Ba2MgUO6 [Fm-3m, #225] by HSE06 => theoretical smallest valence-to-conduction band separation at the same k-point 3.95 eV, theoretical band gap with SOC 3.63 eV, theoretical Eg^dir (with SOC) 3.64 eV
Ca3In2As4 [C2/c, #15] by HSE06 => theoretical smallest valence-to-conduction band separation at the same k-point 1.31 eV, theoretical band gap with SOC 1.28 eV
AcInTeO6 [P-31c, #163] by HSE06 => theoretical smallest valence-to-conduction band separation at the same k-point 4.52 eV, theoretical band gap with SOC 4.45 eV, theoretical Eg^dir (with SOC) 4.45 eV
SnCO3 [Pnma] by HSE06 => theoretical smallest valence-to-conduction band separation at the same k-point 4.44 eV, theoretical band gap with SOC 3.66 eV, theoretical Eg^dir (with SOC) 4.41 eV
C4H12BrP [P63mc, #186] by HSE06 => theoretical smallest valence-to-conduction band separation at the same k-point 5.72 eV, theoretical band gap with SOC 5.56 eV, theoretical Eg^dir (with SOC) 5.57 eV
Mg2FeGaMo2O8 [Imm2, #44] by r²SCAN+U => theoretical smallest valence-to-conduction band separation at the same k-point 1.79 eV
K3Eu(BO3)2 [Pnnm] by HSE06 => theoretical smallest valence-to-conduction band separation at the same k-point 2.84 eV
GdH2Cl [R-3m, #166] by r²SCAN+rVV10 => theoretical smallest valence-to-conduction band separation at the same k-point 2.12 eV
K2Cd2PoO6 [C2/m, #12] by r2SCAN => theoretical smallest valence-to-conduction band separation at the same k-point 1.48 eV, theoretical band gap with SOC 1.49 eV
GeBO2 [C2, #5] by HSE06 => theoretical smallest valence-to-conduction band separation at the same k-point 0.72 eV
AuIn3O6 [P-1, #2] by HSE06 => theoretical smallest valence-to-conduction band separation at the same k-point 2.94 eV
Tl2CdSiSe4 [I-42m, #121] by HSE06 => theoretical smallest valence-to-conduction band separation at the same k-point 1.26 eV, theoretical band gap with SOC 1.04 eV, theoretical Eg^dir (with SOC) 1.04 eV
Ca(ClO2)2 (calcium chlorite) [Ccce, #68] by HSE06 => theoretical smallest valence-to-conduction band separation at the same k-point 4.34 eV, theoretical band gap with SOC 4.23 eV
Rb2SrSnO4 [I-4, #82] by HSE06 => theoretical smallest valence-to-conduction band separation at the same k-point 4.15 eV, theoretical band gap with SOC 4.10 eV, theoretical Eg^dir (with SOC) 4.13 eV
Nd2O2Se (neodymium oxyselenide) [P-3m1, #164] by HSE06 (remark: 4f levels left out) => theoretical smallest valence-to-conduction band separation at the same k-point 3.62 eV
K2TlNiF6 [R-3] by HSE06 => theoretical smallest valence-to-conduction band separation at the same k-point 2.56 eV, theoretical band gap with SOC 1.91 eV
ilmenite-type magnesium metagermanate [R-3, #148] by HSE06 => theoretical smallest valence-to-conduction band separation at the same k-point 6.08 eV [lab value: MgGeO3 (Pbca): optical gap 5.68 eV (polycrystal, 295 K, diffuse reflectance)]
type-II clathrate elemental silicon [Fd-3m, #227] by HSE06 => theoretical smallest valence-to-conduction band separation at the same k-point 1.98 eV, theoretical band gap with SOC 1.97 eV [lab value: Si (adamantine, Fd-3m): band gap 1.12 eV (300 K); Si (phase not stated): smallest direct gap 3.4 eV (4.2 K, at Γ point)]
Sm2YIn3Te6 [C2/m, #12] by HSE06 (remark: 4f levels left out) => theoretical smallest valence-to-conduction band separation at the same k-point 1.04 eV
RbIrHCl6 [Pm, #6] by HSE06 => theoretical smallest valence-to-conduction band separation at the same k-point 1.45 eV
NaGaH4 (sodium tetrahydridogallate) [P21/c, #14] by r²SCANh => theoretical smallest valence-to-conduction band separation at the same k-point 3.79 eV, calculated density 2.66 g/cc, formation energy with respect to competing phases 156 meV/atom
MgBeW2N4 [R3m, #160] by HSE06 => theoretical smallest valence-to-conduction band separation at the same k-point 0.81 eV
PbEr2S4 [Pnma] by HSE06 (remark: 4f levels left out) => theoretical smallest valence-to-conduction band separation at the same k-point 3.20 eV
MgO [Fm-3m] by r²SCAN+D3 => theoretical smallest valence-to-conduction band separation at the same k-point 5.84 eV [lab value: band gap 8.0 eV (NaCl type)]
NiVSbO6 [P-31c] by HSE06 => theoretical smallest valence-to-conduction band separation at the same k-point 2.54 eV, theoretical band gap with SOC 2.54 eV
TiMo2Se2S4 [P3m1] by HSE06 => theoretical smallest valence-to-conduction band separation at the same k-point 0.93 eV, theoretical band gap with SOC 0.38 eV, theoretical Eg^dir (with SOC) 0.92 eV
Cs3Pu2Cl9 [R-3c] by r²SCAN+U => theoretical smallest valence-to-conduction band separation at the same k-point 1.92 eV, theoretical band gap with SOC 1.74 eV
Na3GaRh2O6 [C2/m] by HSE06 => theoretical smallest valence-to-conduction band separation at the same k-point 3.81 eV, theoretical band gap with SOC 3.76 eV
CsCuRhCl6 [C2, #5] by r²SCAN+rVV10 => theoretical smallest valence-to-conduction band separation at the same k-point 0.66 eV
Zr2FePtBi2 [I-42d, #122] by HSE06 => theoretical smallest valence-to-conduction band separation at the same k-point 1.45 eV, theoretical band gap with SOC 1.36 eV, theoretical Eg^dir (with SOC) 1.38 eV
Gd3InO6 [R-3, #148] by HSE06 => theoretical smallest valence-to-conduction band separation at the same k-point 5.21 eV, theoretical band gap with SOC 4.97 eV
Li3NiCr3S8 [R-3m, #166] by HSE06 => theoretical smallest valence-to-conduction band separation at the same k-point 0.81 eV